* Y-Ir-Pt-Sn compound Y3IrPt2Sn3 (space group #189): DFT (r2SCAN) permittivity at 633 nm (ε1) 11, permittivity at 633 nm (ε2) 19
* V-Co compound VCo3 (space group #194): DFT (PBEsol) spin moment of V 0.00 μB, spin moment of Co 0.00 μB
* manganese silicide (Mn5Si) (space group #65): DFT (r2SCAN) elastic constant (C44) 97.1 GPa, elastic constant (C55) 106 GPa, elastic constant (C66) 95.0 GPa
* EuCd(OH)2Cl2 (space group P3m1): DFT (r2SCAN) net moment 0.86 μB per atom
* strontium zinc oxide (Sr5ZnO6) (space group #12): DFT (r2SCAN) lowest optical phonon at the zone centre (negative if imaginary) -114.7 cm⁻¹, mean electronic relative permittivity 3.757, long-wavelength refractive index (mean over directions) 1.938
* hafnium titanium nitride (HfTi2N) (space group #65): PET-OMAD-S (machine-learned potential) bulk modulus 133 GPa
* Mg5O6H2 (space group #164): r2SCAN+rVV10 mean Bader basin volume (Mg) 4.5 Å³, mean Bader basin volume (O) 14.5 Å³, mean Bader basin volume (H) 2.2 Å³
* NdBi2O4I (space group P4/mmm), Zr on Nd's site: r2SCAN with HSE06 band edges (remark: further charges may be stable; 4f levels left out) transition level above valence band (+1/0) 2.04 eV, transition level below conduction band (+1/0) 0.00 eV
* scandium magnesium boride (ScMgB4) (space group #47): DFT (r2SCAN) bulk modulus 175 GPa
* monoclinic HfO2, Y-for-Hf substitution paired with a Si-for-Hf substitution: hybrid DFT (HSE06) (remark: some electrons of Si_Hf–Y_Hf(-2) may be the host's own) net spin moment (charge -2) 1 μB
* monoclinic Ag2CO3, (10-1) facet, terminated by 2 O, with C beneath: DFT (r2SCAN) outer atoms move out from slab middle (O) 0.00 Å
* Ca-Mg-In compound CaMg2In9 (space group #123): DFT (r2SCAN) volume 24.8 Å³ per atom
* scandium zirconium antimonide (ScZrSb2) (space group #141): r2SCAN+rVV10 nearest neighbours (Sc–Sb) 2.91 Å, nearest neighbours (Zr–Sb) 2.91 Å
* SrPd4SbP2 (space group P4/mmm): DFT (r2SCAN) states at the Fermi level 0.46 per eV per atom
* ZrV17B36 (space group P6/mmm): DFT (r2SCAN) net moment 0.00 μB per atom
* C54 TiGe2 (space group #70), +2% (100) biaxial strain, out-of-plane dimension fixed: DFT (r2SCAN) lowest optical phonon at the zone centre (negative if imaginary) 92.56 cm⁻¹
* VO2F (space group #1): DFT (r2SCAN) volume 12.2 Å³ per atom
* Sc2Ir5B2P (space group P4/mbm): DFT (r2SCAN) mean Bader charge (Sc) 1.68 e, mean Bader charge (Ir) -0.65 e, mean Bader charge (B) 0.00 e, mean Bader charge (P) -0.15 e
* PbPa2MoO8 (space group Cmmm): hybrid DFT (HSE06) calculated band gap 2.03 eV
* HfRh3 (space group Pm-3m): DFT (r2SCAN) volume 15.0 Å³ per atom [observed: volume = 14.96 Å³/atom (diffraction)]
* InGa2AlSb4 (space group Amm2), -1% biaxial strain in the (100) plane: DFT (PBEsol) (remark: without LO-TO splitting) top optical phonon 315 cm⁻¹
* Ag2RbH2F (space group #139): TM (remark: doubtful) mean electron mass 0.17 electron masses
* La-Pd-Zn-Ga compound La2PdZn3Ga4 (space group #115): DFT (r2SCAN) unscreened plasma energy of free electrons 4.63 eV, least unscreened plasma energy over polarisations 4.21 eV, lowest plasmon 13.18 eV, plasmonic quality −ε1/ε2 at 633 nm 0.27, sunlight absorbed by an opaque piece 38 %, daylight through a 10 nm film 23 %
* Rh-Co-Ag-Cu compound RhCo3Ag3Cu (space group #115): DFT (PBEsol) lattice constant a 3.830 Å, lattice constant c 7.265 Å, density 10.39 g/cm³, mean distance to the nearest neighbour 2.590 Å, shortest distance from Rh to its first shell of neighbours 2.708 Å, longest distance from Rh to its first shell of neighbours 2.737 Å